Calculated properties

Task: estimate the DFT (r2SCAN) result for La2Ni4AuGe3 in P-4m2.
Answer: energy above the ground-state hull 48 meV per atom, atomisation energy per atom 4.77 eV atom⁻¹, DOS(E_F) 0.71 per eV per atom, bare linear specific-heat coefficient γ_b 16.7 mJ/(mol K²), mass density 8.81 g/cm^3 and SOC-corrected formation energy -0.619 eV atom⁻¹

Q: What does DFT (r2SCAN) give for W2Mo in I4/mmm?
A: The energy above the ground-state hull is 2 meV per atom, the atomisation energy per atom is 7.19 eV atom⁻¹, the DOS(E_F) is 0.43 per eV per atom, the bare linear specific-heat coefficient γ_b is 3.03 mJ/(mol K²), the mass density is 16.23 g/cm^3 and the SOC-corrected formation energy is 0.005 eV atom⁻¹.

Task: estimate the DFT (r2SCAN) result for Co19Si8B4 in C2.
Answer: energy above the ground-state hull 0.0 meV per atom, atomisation energy per atom 5.23 eV atom⁻¹, DOS(E_F) 0.29 per eV per atom, bare linear specific-heat coefficient γ_b 21.1 mJ/(mol K²) and mass density 7.51 g/cm^3

Task: estimate the DFT (r2SCAN) result for Sr12Ag6Al in Im-3.
Answer: energy above the ground-state hull 45 meV per atom, atomisation energy per atom 2.40 eV atom⁻¹, DOS(E_F) 0.76 per eV per atom, bare linear specific-heat coefficient γ_b 34.0 mJ/(mol K²) and mass density 4.06 g/cm^3

Task: estimate the DFT (r2SCAN) result for LaAlGe in P6_3/mmc.
Answer: energy above the ground-state hull 21 meV per atom, atomisation energy per atom 4.58 eV atom⁻¹, DOS(E_F) 0.25 per eV per atom, bare linear specific-heat coefficient γ_b 1.77 mJ/(mol K²) and mass density 5.57 g/cm^3
As measured, LaAlGe (I41md) has a Sommerfeld coefficient of 0.93 mJ/(mol K²) (below 10 K, from the heat capacity, on a single crystal).

Q: What does DFT (r2SCAN) give for Sr2Ca5Mg in I4/mmm?
A: The energy above the ground-state hull is 49 meV per atom, the atomisation energy per atom is 1.94 eV atom⁻¹, the DOS(E_F) is 1.28 per eV per atom, the bare linear specific-heat coefficient γ_b is 24.08 mJ/(mol K²) and the mass density is 1.93 g/cm^3.

Q: What does DFT (r2SCAN) give for Ta2V3Ir in P6_3/mmc?
A: The energy above the ground-state hull is 0.0 meV per atom, the atomisation energy per atom is 6.61 eV atom⁻¹, the DOS(E_F) is 0.82 per eV per atom, the bare linear specific-heat coefficient γ_b is 11.64 mJ/(mol K²), the mass density is 13.01 g/cm^3 and the SOC-corrected formation energy is -0.448 eV atom⁻¹.

Task: estimate the DFT (r2SCAN) result for Y2MnC4 in P-1.
Answer: energy above the ground-state hull 23 meV per atom, atomisation energy per atom 6.35 eV atom⁻¹, DOS(E_F) 0.26 per eV per atom, bare linear specific-heat coefficient γ_b 4.20 mJ/(mol K²) and mass density 5.01 g/cm^3

Task: estimate the DFT (r2SCAN) result for Nb2(PO4)3 in Pbcn.
Answer: energy above the ground-state hull 0.0 meV per atom, atomisation energy per atom 5.95 eV atom⁻¹, DOS(E_F) 0.18 per eV per atom, bare linear specific-heat coefficient γ_b 7.0 mJ/(mol K²) and mass density 3.30 g/cm^3

Q: What does DFT (r2SCAN) give for La2Co2PdP4 in P-4m2?
A: The energy above the ground-state hull is 62 meV per atom, the atomisation energy per atom is 4.93 eV atom⁻¹, the DOS(E_F) is 0.34 per eV per atom, the bare linear specific-heat coefficient γ_b is 7.11 mJ/(mol K²) and the mass density is 6.63 g/cm^3.

Task: estimate the DFT (r2SCAN) result for Ge13Si18P in Pm.
Answer: energy above the ground-state hull 34 meV per atom, atomisation energy per atom 4.29 eV atom⁻¹, DOS(E_F) 0.09 per eV per atom, bare linear specific-heat coefficient γ_b 7.0 mJ/(mol K²) and mass density 3.66 g/cm^3

Q: What does DFT (r2SCAN) give for Zr3GeC2 in P6_3/mmc?
A: The energy above the ground-state hull is 0.0 meV per atom, the atomisation energy per atom is 7.00 eV atom⁻¹, the DOS(E_F) is 0.26 per eV per atom, the bare linear specific-heat coefficient γ_b is 3.72 mJ/(mol K²) and the mass density is 6.64 g/cm^3.

Q: What does DFT (r2SCAN) give for Ba3Rh2In2 in Pbcm?
A: The energy above the ground-state hull is 10 meV per atom, the atomisation energy per atom is 3.57 eV atom⁻¹, the DOS(E_F) is 0.61 per eV per atom, the bare linear specific-heat coefficient γ_b is 10.15 mJ/(mol K²) and the mass density is 6.62 g/cm^3.

Task: estimate the DFT (r2SCAN) result for CeRuSi3 in I4mm.
Answer: energy above the ground-state hull 0.0 meV per atom, atomisation energy per atom 5.59 eV atom⁻¹, DOS(E_F) 0.75 per eV per atom, bare linear specific-heat coefficient γ_b 8.90 mJ/(mol K²) and mass density 6.18 g/cm^3
Experiment gives it a Sommerfeld coefficient of 62.5 mJ/(mol K²) (at low temperatures, from the heat capacity, on a polycrystal).

Task: estimate the DFT (r2SCAN) result for YPd5Ge2 in Immm.
Answer: energy above the ground-state hull 58 meV per atom, atomisation energy per atom 4.72 eV atom⁻¹, DOS(E_F) 0.42 per eV per atom, bare linear specific-heat coefficient γ_b 7.84 mJ/(mol K²) and mass density 9.34 g/cm^3

Task: estimate the DFT (r2SCAN) result for Y3Mg3Pd2Cu in P-62m.
Answer: energy above the ground-state hull 0.0 meV per atom, atomisation energy per atom 3.82 eV atom⁻¹, DOS(E_F) 0.77 per eV per atom, bare linear specific-heat coefficient γ_b 16.20 mJ/(mol K²) and mass density 5.29 g/cm^3

Task: estimate the DFT (r2SCAN) result for Mn2FeZnN in P4/mmm.
Answer: energy above the ground-state hull 44 meV per atom, atomisation energy per atom 3.76 eV atom⁻¹, DOS(E_F) 0.21 per eV per atom, bare linear specific-heat coefficient γ_b 2.45 mJ/(mol K²) and mass density 6.88 g/cm^3

Task: estimate the DFT (r2SCAN) result for Ca2IrZnC in P4/mmm.
Answer: energy above the ground-state hull 89 meV per atom, atomisation energy per atom 4.41 eV atom⁻¹, DOS(E_F) 0.41 per eV per atom, bare linear specific-heat coefficient γ_b 4.85 mJ/(mol K²), mass density 5.85 g/cm^3 and SOC-corrected formation energy -0.331 eV atom⁻¹

Q: What does DFT (r2SCAN) give for ScMgPtAu in F-43m?
A: The energy above the ground-state hull is 22 meV per atom, the atomisation energy per atom is 4.65 eV atom⁻¹, the DOS(E_F) is 0.45 per eV per atom, the bare linear specific-heat coefficient γ_b is 4.28 mJ/(mol K²), the mass density is 10.95 g/cm^3 and the SOC-corrected formation energy is -0.937 eV atom⁻¹.

Q: What does DFT (r2SCAN) give for ScRh3C in Pm-3m?
A: The energy above the ground-state hull is 75 meV per atom, the atomisation energy per atom is 6.14 eV atom⁻¹, the DOS(E_F) is 0.09 per eV per atom, the bare linear specific-heat coefficient γ_b is 1.05 mJ/(mol K²) and the mass density is 9.01 g/cm^3.

Q: What does DFT (r2SCAN) give for Ni3S in C2?
A: The energy above the ground-state hull is 120 meV per atom, the atomisation energy per atom is 4.38 eV atom⁻¹, the DOS(E_F) is 0.76 per eV per atom, the bare linear specific-heat coefficient γ_b is 7.20 mJ/(mol K²) and the mass density is 7.39 g/cm^3.

Q: What does DFT (r2SCAN) give for Ni3Ir2Cu in Fddd?
A: The energy above the ground-state hull is 56 meV per atom, the atomisation energy per atom is 5.31 eV atom⁻¹, the DOS(E_F) is 0.97 per eV per atom, the bare linear specific-heat coefficient γ_b is 13.80 mJ/(mol K²), the mass density is 14.31 g/cm^3 and the SOC-corrected formation energy is 0.030 eV atom⁻¹.

Q: What does DFT (r2SCAN) give for Rh3PdB2 in C2/m?
A: The energy above the ground-state hull is 38 meV per atom, the atomisation energy per atom is 5.76 eV atom⁻¹, the DOS(E_F) is 0.60 per eV per atom, the bare linear specific-heat coefficient γ_b is 8.52 mJ/(mol K²) and the mass density is 9.95 g/cm^3.

Q: What does r2SCAN+rVV10 give for Ba2ZnSbTe5 in Cmc2_1?
A: The energy above the ground-state hull is 66 meV per atom, the atomisation energy per atom is 3.43 eV atom⁻¹, the DOS(E_F) is 0.22 per eV per atom, the bare linear specific-heat coefficient γ_b is 4.68 mJ/(mol K²), the mass density is 5.79 g/cm^3 and the SOC-corrected formation energy is -1.037 eV atom⁻¹.